DFT results

Crystal, Symmetry, Case, Functional, Result, lab value
thiogallate-type CdAl₂S₄, -, -, PBEsol, minimum optical phonon frequency ω_min at the Γ point (imaginary modes negative) 86.80 cm-1; isotropically averaged linear thermal expansion coefficient (TEC) at 300 K 6.981 ppm/K; Grüneisen constant γ at 300 K 0.529; molar heat capacity at constant pressure and 300 K 151.41 J/(mol K); entropy at 298.15 K 190.47 J/(mol K), -
rhombohedral TlSiP, R3m, -, PBEsol, minimum optical phonon frequency ω_min at the Γ point (imaginary modes negative) 29.60 cm-1; isotropically averaged linear thermal expansion coefficient (TEC) at 300 K 5.197 ppm/K; linear thermal expansion coefficient perpendicular to the c axis at 300 K 4.704 ppm/K; αc at 300 K 6.182 ppm/K; Grüneisen constant γ at 300 K 0.652; molar heat capacity at constant pressure and 300 K 66.78 J/(mol K), -
LaVO4, I41/a, started as I41/a, PBEsol, minimum optical phonon frequency ω_min at the Γ point (imaginary modes negative) 104.8 cm-1; isotropically averaged linear thermal expansion coefficient (TEC) at 300 K 6.751 ppm/K; Grüneisen constant γ at 300 K 1.148; molar heat capacity at constant pressure and 300 K 115.08 J/(mol K); entropy at 298.15 K 124.68 J/(mol K), "LaVO4 (P21/c): linear thermal expansion coefficient 9.74 10⁻⁶/K (303 to 1173 K, high-temperature powder XRD)"
tetragonal TaRh₂Al, P4/mmm, -, r2SCAN, minimum optical phonon frequency ω_min at the Γ point (imaginary modes negative) 132.2 cm-1; isotropically averaged linear thermal expansion coefficient (TEC) at 300 K 7.921 ppm/K; Grüneisen constant γ at 300 K 2.101; molar heat capacity at constant pressure and 300 K 94.48 J/(mol K); entropy at 298.15 K 122.64 J/(mol K), -
YO2, C2/m, -, PBEsol, minimum optical phonon frequency ω_min at the Γ point (imaginary modes negative) 138.1 cm-1; isotropically averaged linear thermal expansion coefficient (TEC) at 300 K 6.619 ppm/K; Grüneisen constant γ at 300 K 1.135; molar heat capacity at constant pressure and 300 K 59.43 J/(mol K); entropy at 298.15 K 57.96 J/(mol K), -
delafossite CuGaO2, R-3m, -, PBEsol, minimum optical phonon frequency ω_min at the Γ point (imaginary modes negative) 129.3 cm-1; isotropically averaged linear thermal expansion coefficient (TEC) at 300 K 6.876 ppm/K; linear thermal expansion coefficient perpendicular to the c axis at 300 K 9.254 ppm/K; αc at 300 K 2.119 ppm/K; Grüneisen constant γ at 300 K 1.104; molar heat capacity at constant pressure and 300 K 78.16 J/(mol K), -
GaAs, P63/mmc, -, PBEsol, minimum optical phonon frequency ω_min at the Γ point (imaginary modes negative) 90.09 cm-1; isotropically averaged linear thermal expansion coefficient (TEC) at 300 K 19.90 ppm/K; linear thermal expansion coefficient perpendicular to the c axis at 300 K 15.97 ppm/K; αc at 300 K 27.75 ppm/K; Grüneisen constant γ at 300 K 2.202; molar heat capacity at constant pressure and 300 K 50.98 J/(mol K), "GaAs (F-43m): linear thermal expansion coefficient 5.8 10⁻⁶/K (300 K), linear thermal expansion coefficient 6 10⁻⁶/K (approximate), Grüneisen parameter 0.72 (298 K); GaAs (zincblende, F-43m): linear thermal expansion coefficient 5.9 10⁻⁶/K (300 K), heat capacity 50.6 J/(mol K) (300 K)"
rhombohedral PtNiSi₄, R3̄m, -, PBEsol, minimum optical phonon frequency ω_min at the Γ point (imaginary modes negative) 75.35 cm-1; isotropically averaged linear thermal expansion coefficient (TEC) at 300 K 8.391 ppm/K; Grüneisen constant γ at 300 K 1.594; molar heat capacity at constant pressure and 300 K 134.64 J/(mol K); entropy at 298.15 K 157.44 J/(mol K), -
tetragonal HfZrCN, P4/mmm, -, r2SCAN, minimum optical phonon frequency ω_min at the Γ point (imaginary modes negative) 184.9 cm-1; isotropically averaged linear thermal expansion coefficient (TEC) at 300 K 6.034 ppm/K; linear thermal expansion coefficient perpendicular to the c axis at 300 K 6.243 ppm/K; αc at 300 K 5.617 ppm/K; Grüneisen constant γ at 300 K 1.796; molar heat capacity at constant pressure and 300 K 78.20 J/(mol K), -
CaMg2P2, P-3m1, -, PET-OMAD-S (machine-learned potential), minimum optical phonon frequency ω_min at the Γ point (imaginary modes negative) 162.3 cm-1; isotropically averaged linear thermal expansion coefficient (TEC) at 300 K 13.45 ppm/K; linear thermal expansion coefficient perpendicular to the c axis at 300 K 11.21 ppm/K; αc at 300 K 17.93 ppm/K; Grüneisen constant γ at 300 K 1.266; molar heat capacity at constant pressure and 300 K 113.95 J/(mol K), -
NbMo3, P4/mmm, -, PET-OMAD-S (machine-learned potential), minimum optical phonon frequency ω_min at the Γ point (imaginary modes negative) 164.2 cm-1; isotropically averaged linear thermal expansion coefficient (TEC) at 300 K 5.426 ppm/K; linear thermal expansion coefficient perpendicular to the c axis at 300 K 5.460 ppm/K; αc at 300 K 5.357 ppm/K; Grüneisen constant γ at 300 K 1.552; molar heat capacity at constant pressure and 300 K 93.60 J/(mol K), -
rhombohedral Zr₂C, R3̄m, -, r2SCAN, minimum optical phonon frequency ω_min at the Γ point (imaginary modes negative) 185.2 cm-1; isotropically averaged linear thermal expansion coefficient (TEC) at 300 K 4.811 ppm/K; Grüneisen constant γ at 300 K 0.880; molar heat capacity at constant pressure and 300 K 63.06 J/(mol K); entropy at 298.15 K 69.54 J/(mol K), -
cubic TiRu₃, Pm3̄m, -, r2SCAN, minimum optical phonon frequency ω_min at the Γ point (imaginary modes negative) 133.5 cm-1; isotropically averaged linear thermal expansion coefficient (TEC) at 300 K 10.26 ppm/K; Grüneisen constant γ at 300 K 2.852; molar heat capacity at constant pressure and 300 K 100.92 J/(mol K); entropy at 298.15 K 143.20 J/(mol K), -
cubic BaNbO₃, -, external pressure of 10 GPa, PBEsol, minimum optical phonon frequency ω_min at the Γ point (imaginary modes negative) 150.2 cm-1; isotropically averaged linear thermal expansion coefficient (TEC) at 300 K 4.876 ppm/K; Grüneisen constant γ at 300 K 1.330; molar heat capacity at constant pressure and 300 K 99.90 J/(mol K); entropy at 298.15 K 102.85 J/(mol K), -
rammelsbergite (NiAs₂), Pnnm, -, r2SCAN, minimum optical phonon frequency ω_min at the Γ point (imaginary modes negative) 125.4 cm-1; isotropically averaged linear thermal expansion coefficient (TEC) at 300 K 9.104 ppm/K; Grüneisen constant γ at 300 K 1.426; molar heat capacity at constant pressure and 300 K 70.62 J/(mol K); entropy at 298.15 K 87.30 J/(mol K), -
rhombohedral Ba₂CuO₂F, R3̄m, -, PET-OMAD-S (machine-learned potential), minimum optical phonon frequency ω_min at the Γ point (imaginary modes negative) 45.57 cm-1; isotropically averaged linear thermal expansion coefficient (TEC) at 300 K 12.55 ppm/K; Grüneisen constant γ at 300 K 1.079; molar heat capacity at constant pressure and 300 K 135.18 J/(mol K); entropy at 298.15 K 205.98 J/(mol K), -
monoclinic ScNbO₄, C2/m, -, PET-OMAD-S (machine-learned potential), minimum optical phonon frequency ω_min at the Γ point (imaginary modes negative) 78.25 cm-1; isotropically averaged linear thermal expansion coefficient (TEC) at 300 K 2.507 ppm/K; Grüneisen constant γ at 300 K 0.504; molar heat capacity at constant pressure and 300 K 114.30 J/(mol K); entropy at 298.15 K 113.10 J/(mol K), -
GeHfO3, P21/m, -, PBEsol, minimum optical phonon frequency ω_min at the Γ point (imaginary modes negative) 72.83 cm-1; direction-averaged optical dielectric constant 5.373; isotropically averaged linear thermal expansion coefficient (TEC) at 300 K 9.927 ppm/K; Grüneisen constant γ at 300 K 1.144; molar heat capacity at constant pressure and 300 K 100.05 J/(mol K); entropy at 298.15 K 108.50 J/(mol K), -
monoclinic PtAs₂, C2/c, -, PET-OMAD-S (machine-learned potential), minimum optical phonon frequency ω_min at the Γ point (imaginary modes negative) 54.78 cm-1; isotropically averaged linear thermal expansion coefficient (TEC) at 300 K 5.036 ppm/K; Grüneisen constant γ at 300 K 0.606; molar heat capacity at constant pressure and 300 K 69.99 J/(mol K); entropy at 298.15 K 101.70 J/(mol K), -
HfO2, C2/m, -, r2SCAN, minimum optical phonon frequency ω_min at the Γ point (imaginary modes negative) 79.00 cm-1; Grüneisen constant γ at 300 K 0.274; molar heat capacity at constant pressure and 300 K 57.30 J/(mol K); entropy at 298.15 K 61.65 J/(mol K), HfO2 (hafnia): standard entropy 14.18 cal/(mol K) (298.15 K); HfO2 (phase not stated): heat capacity 60.25 J/(mol K) (298.15 K)
rhombohedral Rh, R3̄m, -, PET-OMAD-S (machine-learned potential), minimum optical phonon frequency ω_min at the Γ point (imaginary modes negative) 131.5 cm-1; isotropically averaged linear thermal expansion coefficient (TEC) at 300 K 7.651 ppm/K; linear thermal expansion coefficient perpendicular to the c axis at 300 K 5.897 ppm/K; αc at 300 K 11.16 ppm/K; Grüneisen constant γ at 300 K 2.284; molar heat capacity at constant pressure and 300 K 23.81 J/(mol K), "Rh (Fm-3m): linear thermal expansion coefficient 8.3 10⁻⁶/K (mean coefficient), linear thermal expansion coefficient 8.5 10⁻⁶/K (electrodeposit), linear thermal expansion coefficient 8 10⁻⁶/K (at STP), heat capacity 25.5 J/(mol K) (293 K, listed as c_v); Rh (close-packed, Fm-3m): Grüneisen parameter 2.3"
hexagonal SrO, P6₃/mmc, starting from the P63/mmc structure, r2SCAN, minimum optical phonon frequency ω_min at the Γ point (imaginary modes negative) 123.0 cm-1; isotropically averaged linear thermal expansion coefficient (TEC) at 300 K 9.433 ppm/K; linear thermal expansion coefficient perpendicular to the c axis at 300 K 7.711 ppm/K; αc at 300 K 12.88 ppm/K; Grüneisen constant γ at 300 K 1.186; molar heat capacity at constant pressure and 300 K 44.62 J/(mol K), "SrO (Fm-3m): heat capacity 45 J/(mol K) (298.15 K, evaluated compilation); SrO (NaCl type, Fm-3m): linear thermal expansion coefficient 13.5 10⁻⁶/K, linear thermal expansion coefficient 13.7 10⁻⁶/K (mean coefficient on heating, labelled alpha-1000); SrO (rock salt, Fm-3m): linear thermal expansion coefficient 14.2 10⁻⁶/K; SrO (rock-salt, Fm-3m): Grüneisen parameter 1.68 (thermodynamic, from thermal expansion, compressibility and specific heat)"
rhombohedral AgSbTe₂, R3̄m, -, PBEsol, minimum optical phonon frequency ω_min at the Γ point (imaginary modes negative) 74.80 cm-1; isotropically averaged linear thermal expansion coefficient (TEC) at 300 K 19.34 ppm/K; Grüneisen constant γ at 300 K 2.318; molar heat capacity at constant pressure and 300 K 103.08 J/(mol K); entropy at 298.15 K 197.16 J/(mol K), "AgSbTe2 (Fm-3m): Grüneisen parameter 2.05, standard entropy 204.6 J/(mol K) (298 K, EMF); AgSbTe2 (disordered rock salt, Fm-3m): heat capacity 105 J/(mol K) (ceramic, 295 K, differential scanning calorimetry)"
cubic MgLa₃O, Pm3̄m, -, PBEsol, minimum optical phonon frequency ω_min at the Γ point (imaginary modes negative) 77.34 cm-1; isotropically averaged linear thermal expansion coefficient (TEC) at 300 K 10.57 ppm/K; Grüneisen constant γ at 300 K 1.256; molar heat capacity at constant pressure and 300 K 121.50 J/(mol K); entropy at 298.15 K 190.90 J/(mol K), -